Computed values

L12 FeNi3 [Pm-3m] | r2SCAN+rVV10 | V/N 11 Å3/atom; vs experimental value: volume = 11.14 Å³/atom (diffraction)